| formula | space group | case | theory | result |
|---|---|---|---|---|
| tetragonal strontium lead tin telluride (SrPb2SnTe4) | P4/mmm, #123 | - | HSE | lowest optical phonon frequency at Γ (imaginary shown as negative) -47.92 cm-1 |
| orthorhombic rubidium copper vanadium sulfide (RbCu2VS4) | Ama2, #40 | - | revPBE | formation enthalpy -0.8 eV/atom |
| orthorhombic Nd7VO4Se8 | Pbam, #55 | - | r2SCAN shifted to the HSE06 gap | a-axis refractive index at 589 nm 2.57; b-axis refractive index at 589 nm 2.38; index of refraction for c-polarized light (589 nm) 2.53 |
| orthorhombic strontium pyroantimonate (Sr2Sb2O7) | Imma, #74 | holes | HSE06 + spin-orbit coupling | maximum S²σ/τ at 300 K 13 ×10¹⁰ W/(m K² s); maximum S²σ/τ at 600 K 22 ×10¹⁰ W/(m K² s); maximum S²σ/τ at 900 K 25 ×10¹⁰ W/(m K² s) |
| orthorhombic YAg7Zn5 intermetallic | Imm2, #44 | - | r²SCAN | n(Y 4d) per atom summed over filled states 2.3; DOS-weighted average of E − E_F over occupied Y 4d states -2.29 eV; n(Ag 4d) per atom summed over filled states 9.8; DOS-weighted average of E − E_F over occupied Ag 4d states -5.13 eV; n(Zn 3d) per atom summed over filled states 10; DOS-weighted average of E − E_F over occupied Zn 3d states -7.70 eV |
| monoclinic strontium hafnium oxide (Sr2Hf3O8) | C2/m, #12 | - | an estimate of Ce³⁺'s light (PBEsol ΔSCF and a learned potential's force constants, scaled to measurement) | estimated Ce³⁺ 5d→4f emission energy 3.40 eV |
| tetragonal Ti5AlPb2 intermetallic | I4/mcm, #140 | - | r²SCAN | n(Ti 3d) per atom summed over filled states 2.9; DOS-weighted average of E − E_F over occupied Ti 3d states -1.30 eV; n(Al 3p) per atom summed over filled states 2.6; DOS-weighted average of E − E_F over occupied Al 3p states -2.62 eV; n(Pb 6s) per atom summed over filled states 1.5; DOS-weighted average of E − E_F over occupied Pb 6s states -9.53 eV |
| La2Y5Sc2 | P-1 | - | r²SCAN | minimum La–Sc interatomic distance 3.45 Å; minimum Y–Sc interatomic distance 3.49 Å; d_NN(Y–Y) 3.53 Å |